With r2SCAN + SOC, we obtain for holes in Sr2O(CN2) (R-3m) a highest power factor over relaxation time (300 K) of 19 ×10¹⁰ W/(m K² s), a highest power factor over relaxation time (600 K) of 38 ×10¹⁰ W/(m K² s) and a highest power factor over relaxation time (900 K) of 44 ×10¹⁰ W/(m K² s).

With r2SCAN+rVV10, we obtain for amorphous Te36Se34Ge30 (remark: a learned potential made the glass) a harmonic heat capacity (500 K) of 0.259 J/(g K) and a harmonic heat capacity (600 K) of 0.261 J/(g K).

Calculations on p-type carriers in AuCl (I4_1/amd) with r2SCAN + SOC yield a highest power factor over relaxation time (300 K) of 4.1 ×10¹⁰ W/(m K² s), a highest power factor over relaxation time (600 K) of 11 ×10¹⁰ W/(m K² s) and a highest power factor over relaxation time (900 K) of 20 ×10¹⁰ W/(m K² s).

Calculations on AgF (Cmcm) with hybrid DFT (HSE06) yield a calculated band gap of 1.04 eV. Measurements on AgF (Fm-3m) find a band gap of 2.8 eV (4.8 K).

With HSE06 + SOC, we obtain for p-type carriers in Zn2AlAsO6 (C2/c) a highest power factor over relaxation time (300 K) of 28 ×10¹⁰ W/(m K² s), a highest power factor over relaxation time (600 K) of 34 ×10¹⁰ W/(m K² s) and a highest power factor over relaxation time (900 K) of 35 ×10¹⁰ W/(m K² s).

Calculations on RuAl2 (I4/mmm) (-2.25% uniaxial strain along [110]) with HSEsol yield an energy relative to the unstrained cell of 7.760 meV/atom and a uniaxial stress, positive in tension of -8.071 GPa.

Calculations on a (100)-oriented Au5Ag2Al surface (Pbam) (11.2 Å film) with EAM (force field) yield a surface energy of 1.23 J/m2.

With DFT (r2SCAN), we obtain for La2RuAuIn (P2_1/m) a reflectance (450 nm) of 54 %, a reflectance (550 nm) of 55 %, a reflectance (633 nm) of 56 % and a reflectance (650 nm) of 57 %.